Computed values

According to r2SCAN, rhombohedral intermetallic Mn₂Bi₃ [R3̄c] has a theoretical E_g (with SOC) of 0.00 eV.
At the HSE06 level, a disordered solid solution of Zn₀.₁₂₅Mg₀.₈₇₅GeO₃ [R3̄] shows a theoretical E_g (with SOC) of 5.62 eV.
At the r2SCANh level, monoclinic Ag₈NbP₇N₁₆ [C2] shows a theoretical E_g (with SOC) of 2.77 eV, a D_calc of 6.33 g/cm^3 and a decomposition energy (negative if stable) of 133 meV/atom.
According to r2SCAN+rVV10, CaY5Te6 [C2/m] has a theoretical E_g (with SOC) of 0.00 eV.
According to HSE06, La4Sn3 [I-43d] has a theoretical E_g (with SOC) of 0.00 eV.
At the HSE06 level, hexagonal indium molybdenum sulfide InMo₃S₃ [P6₃/m] shows a theoretical E_g (with SOC) of 0.00 eV.
According to r2SCAN+rVV10, SrBi2As2 [R-3m] has a theoretical E_g (with SOC) of 0.00 eV.
At the r2SCAN level, monoclinic intermetallic CrRh₃Ir₆ [P2₁/m] shows a theoretical E_g (with SOC) of 0.00 eV.
At the HSE06 level, orthorhombic hafnium palladium silicide HfPdSi [Pnma] shows a theoretical E_g (with SOC) of 0.00 eV.
At the HSE06 level, monoclinic ordered Ta₀.₅Nb₂.₅O₁₂P₂F [P2₁/c] shows a theoretical E_g (with SOC) of 4.08 eV.
At the HSE06 level, Ce2TaMoN6 [P21/c] shows a theoretical E_g (with SOC) of 0.00 eV.
As measured, TaTe4 (P4/mcc) has a band gap of 0 eV (metallic, no gap). According to HSE06, TaTe4 [P4/mcc] has a theoretical E_g (with SOC) of 0.00 eV.